r2SCAN+rVV10 run on ScOF (space group P4/mmm) finished: V/N = 12.2 Å³ per atom [measured: ScOF (P21/c): volume 11.46 Å³/atom (diffraction)]
HSE06 run on ZnO (space group F-43m) finished: V/N = 11.9 Å³ per atom [measured: ZnO (P63mc): volume 11.80 Å³/atom (diffraction)]
r2SCAN run on α-TiPt finished: V/N = 15.4 Å³ per atom [measured: TiPt (Pm-3m): volume 16.26 Å³/atom (diffraction)]
HSE06+D3 run on Cd5TeS4 (space group I-4m2) finished: V/N = 26.1 Å³ per atom
r2SCAN run on Na2TlPO4 (space group I-42m) finished: V/N = 14.4 Å³ per atom
AM05 run on Ga4As3Bi (space group Amm2) finished: V/N = 25.0 Å³ per atom
r2SCAN+rVV10 run on CsRbCu2ZrSe4 (space group P2) finished: V/N = 27.2 Å³ per atom
HSE12s run on LaPt2SbAs (space group P4/nmm) finished: V/N = 21.1 Å³ per atom
MACE-MPA-0+D3(BJ) (machine-learned potential) run on Cs2Zn3Zr2S8 (space group P-1) finished: V/N = 26.5 Å³ per atom
SevenNet-0 (machine-learned potential) run on orthorhombic CaZrO3 (space group Pnma) finished: V/N = 13.3 Å³ per atom [measured: volume 12.87 Å³/atom (diffraction)]
r2SCAN+rVV10 run on Zn10Be3Te13 (space group R3) finished: V/N = 26.8 Å³ per atom
r2SCAN+rVV10 run on rock salt EuSe (space group Fm-3m) finished: V/N = 28.1 Å³ per atom [measured: volume 29.66 Å³/atom (diffraction)]